formula  space group  case  theory  remark  result  measured
Ni2I3Cl  C2/m, no. 12  -  r²SCAN+U+rVV10  -  nearest neighbours (Ni–Cl) 2.44 Å; nearest neighbours (Ni–I) 2.70 Å  -
Ga2AsSb(001) with an AuPb2 overlayer  -  -  r2SCAN meta-GGA  -  interface energy 0.55 J/m²  -
Nb2S  C2/m  (100) surface, 6.8 Å film  DFT (PBEsol)  -  density of states within about 0.2 eV of the Fermi level 0.628 states/eV per atom  -
MoCrPt6  P4/mmm, no. 123  -  r2SCAN meta-GGA  -  interband ε2 (3 eV) 21; interband ε2 (5 eV) 6.3  -
Sr2MgPt3Al4  P-4m2, no. 115  -  r2SCAN meta-GGA  -  field gradient Vzz (Sr) 3.63 ×10²¹ V/m²; field gradient's asymmetry (Sr) 0.03; quadrupole coupling size (Sr) 26.7 MHz; highest NQR line (Sr) 4.46 MHz; field gradient Vzz (Mg) -0.02 ×10²¹ V/m²  -
Ba4PdP2  I-42d, no. 122  -  r²SCAN+rVV10  -  electrons per atom (filled shells, Ba 5p) 6.0; band centre from the valence band top (filled shells, Ba 5p) -13.16 eV; electrons per atom (filled shells, Pd 4d) 9.7; band centre from the valence band top (filled shells, Pd 4d) -1.90 eV; electrons per atom (filled shells, P 3p) 4.9; band centre from the valence band top (filled shells, P 3p) -0.93 eV  -
C22H40N6NiO2  P-1  -  r²SCAN+rVV10  -  mean Bader basin volume (N) 12.3 Å³; mean Bader basin volume (H) 6.2 Å³; mean Bader basin volume (Ni) 8.8 Å³; mean Bader basin volume (C) 7.5 Å³; mean Bader basin volume (O) 18.5 Å³  -
K2Cu2HgBr6  C2/m, no. 12  -  r²SCAN+rVV10  -  electron density of states mass 0.49 m_e; effective density of conduction states at 300 K 8.7e+18 per cm³; distance to the next conduction band 3.04 eV; hole mass 1.5 m_e; hole density of states mass 2.1 m_e; effective density of valence states at 300 K 7.4e+19 per cm³  -
antifluorite K2PtCl6  Fm-3m, no. 225  -  HSE06 hybrid DFT  -  electronic permittivity 3.21; refractive index 1.79; birefringence 0.000; reflectance below the gap 0.081; electronic polarisability 22.9 Å³ per formula unit  refractive index 1.827 (at 577 nm, 298 K)
Zn2TaN3  Cmc2_1, no. 36  Zn on the N site (Zn_N), Wyck. 4a, frac. coords. 0 0.35 0.86  DD-RSH-CAM  further charges may be stable  transition level above valence band (+3/+2) 1.81 eV; transition level below conduction band (+3/+2) 2.23 eV; transition level above valence band (+2/+1) 2.21 eV; transition level below conduction band (+2/+1) 1.83 eV; transition level above valence band (+1/0) 2.94 eV; transition level below conduction band (+1/0) 1.11 eV  -
AgB3O5  Pna21  holes  HSE06 + SOC  The holes are so heavy that they may hop rather than move in bands, which the calculation assumes  Seebeck coefficient at 600 K (doping 1e+18 per cm³) 824 μV/K; Seebeck coefficient at 600 K (doping 1e+19 per cm³) 625 μV/K; Seebeck coefficient at 600 K (doping 1e+20 per cm³) 427 μV/K; Seebeck coefficient at 600 K (doping 1e+21 per cm³) 228 μV/K  -
KLi2AgI4  I-42m, no. 121  -  r²SCAN+rVV10 shifted to the HSE06 gap  -  refractive index at 589 nm (across c) 2.00; refractive index at 589 nm (along c) 1.94  -
TiPdZn  P-3m1, no. 164  -  r2SCAN meta-GGA  -  quadrupole coupling size (Pd) 21.1 MHz; highest NQR line (Pd) 6.32 MHz  -
x-Ca2SiO4  -  hole-type charge carriers  HSE06 + SOC  The holes are so heavy that they may hop rather than move in bands, which the calculation assumes  Seebeck coefficient at 600 K (doping 1e+18 per cm³) 816 μV/K; Seebeck coefficient at 600 K (doping 1e+19 per cm³) 618 μV/K; Seebeck coefficient at 600 K (doping 1e+20 per cm³) 420 μV/K; Seebeck coefficient at 600 K (doping 1e+21 per cm³) 221 μV/K  -
MgCN2  P63/mmc  interstitial Mg  r²SCAN with HSE06 band edges  -  zero phonon line (electron capture at charge +2) 2.91 eV; relaxation energy (electron capture at charge +2) 1.31 eV; mean phonon energy (electron capture at charge +2) 71 meV; lower bound on the Huang Rhys factor (electron capture at charge +2) 18.4; classical barrier to nonradiative capture (electron capture at charge +2) 0.49 eV; emission peak if radiative (electron capture at charge +2) 1.60 eV  -
Ca10Si3O12(SO4)3F2  Pm  -  r2SCAN meta-GGA  -  volume 12.7 Å³ per atom  -
Sr3Ce2ZrP6  C2/m, no. 12  -  r²SCAN+rVV10  -  calculated least direct gap 0.80 eV  -
hexagonal perovskite Ba5Nb4O15(0001) on orthorhombic RuSb2(010)  -  -  r²SCAN+rVV10 with HSE06 band edges  -  valence offset (film less substrate) -1.14 eV; conduction offset (film less substrate) 2.44 eV  -
TiMoCo4Ag2  P-4m2, no. 115  -  HSE06 hybrid DFT  -  volume 12.8 Å³ per atom  -
AgAlS2  P3m1  S vacancy  HSE06 hybrid DFT  further charges may be stable; The perfect crystal gains by a distortion that a defect or a carrier set off in another calculation, so it is probably unstable at 0 K, and these numbers are for the undistorted form  transition level above valence band (+2/0) 1.77 eV; transition level below conduction band (+2/0) 1.08 eV  -
C28H24N2O4S4  P-1, no. 2  at 1.5 GPa  PET-MAD-S 1.6+D3(BJ) (machine-learned potential)  without LO-TO splitting  highest zone-center phonon frequency 3230 cm⁻¹  -
RbBiTe2  R-3m  at 300 K  r²SCAN+rVV10  -  cubic forces at classical thermal displacements percent of harmonic 25; four phonon percent of heat carrying phonons scattering 12; tunnelling percent of conductivity 8  -
C6H10N4O  P-1, no. 2  at 1 GPa  r²SCAN+D3(BJ)  -  volume 8.6 Å³ per atom  C6H10N4O (P-1) at ambient pressure: volume 10.34 Å³/atom (123 K, diffraction)
NiAlW2O8  P1, no. 1  -  r²SCAN+U and HSE06  signs depend on the cell's orientation  piezoelectric stress coefficient (e11) 0.21 C/m²; piezoelectric stress coefficient (e12) 0.39 C/m²; piezoelectric stress coefficient (e13) 0.32 C/m²; piezoelectric stress coefficient (e14) 0.62 C/m²; piezoelectric stress coefficient (e15) 0.25 C/m²; piezoelectric stress coefficient (e16) -0.06 C/m²  -